DFT results

Sr₆PtAu₂ [P2₁/c] | DFT (r2SCAN) | computed band gap: 0.0 eV
SrHfO3 [Pnma] | GW (G0W0 from r2SCAN) | computed band gap: 6.5 eV [experiment: SrHfO3 (Pnma): band gap 6.1 eV (film, spectroscopic ellipsometry)]